formula & symmetry & case & lab value & theory & result \\
\hline
TaMoIr6 & P-6m2 & - & - & r2SCAN & convex hull distance ΔE$_{hull}$ 2 meV atom⁻¹; cohesive energy of the solid 7.59 eV per atom; N(E$_{F}$) 0.44 per eV per atom; γ$_{bare}$ 8.32 mJ/(mol K²); density 20.34 g/cm³; DFT+SOC formation energy -0.549 eV per atom \\
La$_{7}$Rh$_{2}$Ge$_{2}$ & No. 44 & - & - & r2SCAN & convex hull distance ΔE$_{hull}$ 83 meV atom⁻¹; cohesive energy of the solid 4.88 eV per atom; N(E$_{F}$) 0.79 per eV per atom; γ$_{bare}$ 20.5 mJ/(mol K²); density 6.92 g/cm³ \\
YFeSi(100) surface & No. 129 & 12.0 Å film & - & PBEsol+DMFT & coefficient of the T-linear term in the electronic heat capacity 24.066 mJ/(mol K²) \\
Ag6GaAl & R-3 & - & - & r2SCAN & convex hull distance ΔE$_{hull}$ 79 meV atom⁻¹; cohesive energy of the solid 2.92 eV per atom; N(E$_{F}$) 0.25 per eV per atom; γ$_{bare}$ 4.72 mJ/(mol K²); density 8.81 g/cm³ \\
LaTiNi$_{2}$ & No. 38 & on the lattice of LaScNi2 & - & PBEsol+DMFT & coefficient of the T-linear term in the electronic heat capacity 12.792 mJ/(mol K²) \\
Y3Rh2Ag & P4/mmm & - & - & r2SCAN & convex hull distance ΔE$_{hull}$ 0.0 meV atom⁻¹; cohesive energy of the solid 5.05 eV per atom; N(E$_{F}$) 0.58 per eV per atom; γ$_{bare}$ 8.22 mJ/(mol K²); density 7.56 g/cm³ \\
CrICl$_{2}$ & No. 12 & - & - & harmonic phonons (r2SCAN+U+rVV10, with PBEsol+U's Born charges) & ratio of upper to lower edge of the lowest phonon band gap (r2SCAN+U, 1 if no gap) 1.1; E$_{ZPE}$ (r²SCAN+U) 33.7 meV atom⁻¹; S$_{vib}$ (298 K, r2SCAN+U) 134.8 J/(mol K); C$_{V}$ at 298 K (harmonic, r²SCAN+U) 92.4 J/(mol K) \\
TiV$_{2}$C$_{2}$ & No. 71 & - & - & r2SCAN, quasi-harmonic to first order, at constant pressure, with the electrons' part, if any & constant-pressure heat capacity C$_{p}$ at 300 K computed with the r2SCAN functional 89.5 J/(mol K) \\
AgAu$_{6}$Zn$_{2}$ & No. 12 & - & - & r2SCAN & convex hull distance ΔE$_{hull}$ 26 meV atom⁻¹; cohesive energy of the solid 3.05 eV per atom; N(E$_{F}$) 0.26 per eV per atom; γ$_{bare}$ 5.58 mJ/(mol K²); density 15.62 g/cm³; DFT+SOC formation energy -0.122 eV per atom \\
BaSr$_{2}$CaPt & No. 123 & - & - & r2SCAN & convex hull distance ΔE$_{hull}$ 67 meV atom⁻¹; cohesive energy of the solid 3.11 eV per atom; N(E$_{F}$) 0.65 per eV per atom; γ$_{bare}$ 7.70 mJ/(mol K²); density 4.02 g/cm³; DFT+SOC formation energy -0.397 eV per atom \\
B2 YMg & Pm-3m & - & - & r2SCAN & convex hull distance ΔE$_{hull}$ 0.0 meV atom⁻¹; cohesive energy of the solid 3.03 eV per atom; N(E$_{F}$) 1.20 per eV per atom; γ$_{bare}$ 5.64 mJ/(mol K²); density 3.39 g/cm³ \\
AgInSTe & No. 24 & - & - & PBEsol & lowest optical-branch frequency at the BZ center (negative for an imaginary mode) 18.54 cm⁻¹; directionally averaged linear coefficient of thermal expansion (CTE) at 300 K 2.822 ×10⁻⁶ K⁻¹; Grüneisen parameter at 300 K 0.299; heat capacity C$_{p}$ at 300 K 95.36 J/(mol K); third-law entropy at 298.15 K 172.92 J/(mol K) \\
LaGeBi & No. 63 & - & - & r2SCAN, harmonic & upper-to-lower edge frequency ratio of the lowest phonon band gap (r2SCAN, 1 if no gap) 1.21; DFT-r2SCAN zero point energy 19.2 meV atom⁻¹; vib. entropy (298 K, r2SCAN) 132.6 J/(mol K) \\
α-gallium oxide (Ga2O3) & No. 167 & - & linear thermal expansion coefficient 9.347 10⁻⁶/K (along c, 273 K, constant), bulk modulus 220 GPa (powder, synchrotron X-ray diffraction in a diamond-anvil cell); Ga2O3 (β, C2/m): heat capacity 92.05 J/(mol K) (300.79 K, corrected for impurities) & first-order quasi-harmonic phonons in HSE06 (with r2SCAN's k-mesh correction) & coefficient of linear thermal expansion α$_{L}$ at 300 K, averaged over directions (HSE06 hybrid functional) 7.0 ×10⁻⁶ K⁻¹; HSE06 mean CLTE, 300 K to 1000 K 8.6 ×10⁻⁶ K⁻¹; Grüneisen γ (300 K, HSE06) 1.52; HSE06 thermal pressure coefficient at 300 K 4.82 MPa/K; K$_{R}$ (300 K, HSE06) 225.9 GPa; isobaric molar heat capacity at 300 K using the HSE06 hybrid functional 94.0 J/(mol K) \\
RbBrO4 & Pnma & - & - & r2SCAN & vibrational entropy at 50 K 37.8 J/(mol K); vibrational entropy at 100 K 81.0 J/(mol K); vibrational entropy at 200 K 140.4 J/(mol K); vibrational entropy at 298 K 182.4 J/(mol K); vibrational entropy at 600 K 271.2 J/(mol K); vibrational entropy at 1000 K 343.2 J/(mol K) \\
CrIrBe4 & F-43m & - & - & r2SCAN & convex hull distance ΔE$_{hull}$ 0.0 meV atom⁻¹; cohesive energy of the solid 4.77 eV per atom; N(E$_{F}$) 0.16 per eV per atom; γ$_{bare}$ 2.28 mJ/(mol K²); density 8.14 g/cm³; DFT+SOC formation energy -0.464 eV per atom \\
MoW$_{2}$C & No. 63 & - & - & PBEsol+DMFT & coefficient of the T-linear term in the electronic heat capacity 5.384 mJ/(mol K²) \\
La$_{6}$As$_{3}$SeS$_{2}$ & No. 12 & - & - & r2SCAN+rVV10 & convex hull distance ΔE$_{hull}$ 5 meV atom⁻¹; cohesive energy of the solid 5.77 eV per atom; N(E$_{F}$) 0.38 per eV per atom; γ$_{bare}$ 10.8 mJ/(mol K²); density 5.97 g/cm³ \\
MgZn & Pm-3m & - & - & r2SCAN & convex hull distance ΔE$_{hull}$ 55 meV atom⁻¹; cohesive energy of the solid 1.66 eV per atom; N(E$_{F}$) 0.29 per eV per atom; γ$_{bare}$ 1.36 mJ/(mol K²); density 4.29 g/cm³ \\
Mg$_{3}$SbN & No. 194 & - & - & PET-MAD, by thermodynamic integration & melting point predicted by a universal machine-learning interatomic potential 1737 K; ΔH$_{fus}$ (uMLIP) 111.5 kJ/mol; volume change on melting (universal potential) 19.6 % \\
La$_{2}$SiN$_{2}$S$_{2}$ & No. 15 & - & - & PET-MAD, harmonic, at constant volume, on a structure that the potential relaxed and DFT didn't & harmonic heat capacity at 298 K by a learned potential 137.9 J/(mol K) \\
D019 Fe$_{3}$Ga & - & -2% biaxial strain in the (0001) plane & - & PBEsol+DMFT & coefficient of the T-linear term in the electronic heat capacity 74.00 mJ/(mol K²) \\
Mn2GaS4 & Fd-3m & - & - & r2SCAN & convex hull distance ΔE$_{hull}$ 35 meV atom⁻¹; cohesive energy of the solid 3.93 eV per atom; N(E$_{F}$) 0.33 per eV per atom; γ$_{bare}$ 5.39 mJ/(mol K²); density 3.84 g/cm³ \\
anti-NiAs-type niobium nitride (NbN) & - & +1% biaxial strain in the (11-20) plane & unstrained NbN (phase not stated): Sommerfeld coefficient 2.6 mJ/(mol K²) (low-temperature specific heat) & PBEsol+DMFT & coefficient of the T-linear term in the electronic heat capacity 1.048 mJ/(mol K²) \\